DFT results

Formula & Symmetry & System & Method & Remark & Coefficient of the T-linear term in the electronic heat capacity [mJ/(mol K²)] & experiment \\
\hline
W$_{2}$TiHfSi$_{2}$ & Amm2 & - & PBEsol+DMFT & - & 7.386 & - \\
FeTlSe$_{2}$ & C2/m & - & PBEsol+DMFT & not the ground state & 8.532 & - \\
ZrVFe2Ir2Ga2 & P-4m2 & - & PBEsol+DMFT & - & 24.608 & - \\
TiZrGe & I4/mmm & - & PBEsol+DMFT & - & 9.414 & - \\
nickel monoselenide (NiSe) & R-3m & - & PBEsol+DMFT & - & 4.778 & - \\
Co$_{2}$CsP$_{2}$ & I4/mmm & ε_[001] = -1.6%, uniaxial & PBEsol+DMFT & - & 7.645 & - \\
Al$_{5}$Co$_{4}$Ta & P4/mmm & (001) in-plane biaxial strain of +0.5% & PBEsol+DMFT & - & 13.30 & - \\
GaMn$_{6}$ZrSi$_{5}$ & P-6m2 & - & PBEsol+DMFT & - & 145.7 & - \\
MoPt2 & Immm & - & PBEsol+DMFT & - & 4.710 & - \\
ScIr2Co & C2/m & - & PBEsol+DMFT & - & 21.260 & - \\
Rh & Im-3m & - & PBEsol+DMFT & - & 10.60 & Rh (Fm-3m): Sommerfeld coefficient = 4.65 mJ/(mol K²) (from 1.8 to 4.2 K, from the heat capacity) \\
Pt$_{2}$Rh$_{3}$Co$_{2}$ & C2/m & - & PBEsol+DMFT & - & 74.34 & - \\
Pt$_{2}$VSe$_{4}$Te$_{2}$ & C2/m & - & PBEsol+DMFT & - & 66.276 & - \\
NiCo$_{3}$ & Pm-3m & - & PBEsol+DMFT & - & 75.52 & - \\
Al$_{3}$VZr$_{2}$ & R-3m & ε_[0001] = +2.4%, uniaxial & PBEsol+DMFT & - & 27.606 & - \\
Al$_{2}$CuCo$_{2}$ & Cm & - & PBEsol+DMFT & - & 18.795 & - \\
copper dibromide (CuBr2) & Pa-3 & - & PBEsol+DMFT & - & 9.858 & - \\
RhCa$_{2}$N$_{2}$(001) & I4/mmm & thickness t = 6.1 Å & PBEsol+DMFT & - & 15.630 & - \\
Ni$_{3}$MgO$_{4}$ & Pm-3n & - & PBEsol+DMFT & - & 64.456 & - \\
NbIrCuAl & F-43m & - & PBEsol+DMFT & - & 0.520 & - \\
V$_{3}$TaTi$_{2}$C$_{4}$ & P-3m1 & at p = 16 GPa & PBEsol+DMFT & - & 19.69 & - \\
Rh$_{6}$CaBaGe$_{4}$ & P6/mmm & - & PBEsol+DMFT & - & 13.64 & - \\
Co$_{5}$Sb$_{4}$ & I4/m & - & PBEsol+DMFT & - & 41.787 & - \\
SnAl$_{5}$Pd$_{3}$Ru$_{3}$ & Cmm2 & (001) in-plane biaxial strain of -0.5% & PBEsol+DMFT & - & 6.46 & - \\
Pt$_{4}$WMo & C2/m & (100) in-plane biaxial strain of -1.6% & PBEsol+DMFT & - & 8.898 & - \\
Ni$_{2}$Hf$_{2}$Mg & P4/mbm & - & PBEsol+DMFT & - & 7.850 & - \\
AlNiP & - & (110) slab, slab thickness of about 12 Å, surface indexed in the ordered cell & PBEsol+DMFT & - & 1.680 & - \\
CoNiPt2 & P-6m2 & on the lattice of CoNiCu2 & PBEsol+DMFT & - & 36.160 & - \\
Al$_{2}$Co$_{8}$MoTa & P3m1 & - & PBEsol+DMFT & - & 68.09 & - \\
NiIrNa$_{2}$ & R3m & - & PBEsol+DMFT & - & 36.688 & - \\
Zr3NbTi2Ge4 & Amm2 & +1.6% biaxial strain in the (100) plane & PBEsol+DMFT & - & 22.25 & - \\
V6CrOs3Ru2 & Immm & - & PBEsol+DMFT & - & 39.52 & - \\